[DFT-r2SCAN] Pd2Th3O8 (palladium thorium oxide) (I4/mmm, no. 139): volume per atom = 14.0 Å³/atom
[DFT-PBEsol] defect chalcopyrite Al2CdSe4: volume per atom = 25.2 Å³/atom [expt.: volume = 25.20 Å³/atom (diffraction)]
[r2SCAN+rVV10] RbSnBr3 (rubidium tin bromide) (Pna21, no. 33): volume per atom = 35.9 Å³/atom
[DFT-r2SCAN] MoRu2H3 (P3m1): volume per atom = 8.1 Å³/atom
[DFT-PBE] L12 AlCu3 (Pm-3m): volume per atom = 12.5 Å³/atom
[vdW-DF-C09] AlPO4 (I-4) (remark: doubtful: it relaxed to a cell whose proportions differ from the given one's by over 8%): volume per atom = 13.4 Å³/atom [expt.: AlPO4 (P3121): volume = 12.89 Å³/atom (diffraction)]
[DFT-r2SCAN] Mn2OsIr3Ga2 intermetallic (P-4m2, no. 115): volume per atom = 13.7 Å³/atom
[DFT-r2SCAN] YF3 (yttrium fluoride) (P-3m1, no. 164): volume per atom = 14.6 Å³/atom [expt.: YF3 (Pnma): volume = 11.95 Å³/atom (diffraction)]
[DFT-HSE06] Li2NaPO4 (I-42m, no. 121): volume per atom = 10.4 Å³/atom [expt.: Li2NaPO4 (Pnma): volume = 10.57 Å³/atom (diffraction)]
[MACE-MPA-0 (machine-learned potential)] TiAlCu2 (P4mm): volume per atom = 14.0 Å³/atom [expt.: TiAlCu2 (Fm-3m): volume = 13.66 Å³/atom (diffraction)]
[DFT-r2SCAN] Li3Cu2In5O10 (lithium copper indium oxide) (P2/m, no. 10): volume per atom = 12.5 Å³/atom
[DFT-r2SCAN] D022 TaNi3 (I4/mmm): volume per atom = 12.0 Å³/atom [expt.: volume = 12.26 Å³/atom (diffraction)]
[DFT-PBEsol] SrCaTl intermetallic (Pnma, no. 62): volume per atom = 34.6 Å³/atom
[r2SCAN+rVV10] ZrSb3 (Im-3m): volume per atom = 27.8 Å³/atom
[DFT-r2SCAN] LiMgCdIn (F-43m): volume per atom = 20.5 Å³/atom
[DFT-PBE] Ta4PtBe intermetallic (P4/nbm, no. 125): volume per atom = 16.4 Å³/atom
[r2SCAN+rVV10] Fr2PoI4Br2 (I4/mmm, no. 139): volume per atom = 43.4 Å³/atom
[r2SCAN+rVV10] LaRhSi2 (lanthanum rhodium silicide) (Cmcm, no. 63): volume per atom = 19.2 Å³/atom
[DFT-r2SCAN] CsAg3S2 (cesium silver sulfide) (P-3m1, no. 164): volume per atom = 31.4 Å³/atom [expt.: CsAg3S2 (C2/m): volume = 24.09 Å³/atom (diffraction)]
[DFT-r2SCAN] spinel MoLi2O4: volume per atom = 10.6 Å³/atom [expt.: MoLi2O4 (R-3): volume = 13.49 Å³/atom (150 K, diffraction)]
[DFT-r2SCAN] HfZrCo6B4 (hafnium zirconium cobalt boride) (P6/mmm, no. 191): volume per atom = 10.1 Å³/atom
[DFT-r2SCAN] Li2SiTeO6 (R3, no. 146): volume per atom = 8.8 Å³/atom
[RPBE] NbTiMo intermetallic (I4mm, no. 107): volume per atom = 17.2 Å³/atom
[DFT-r2SCAN] In3Te2Se (C2/m, no. 12): volume per atom = 33.6 Å³/atom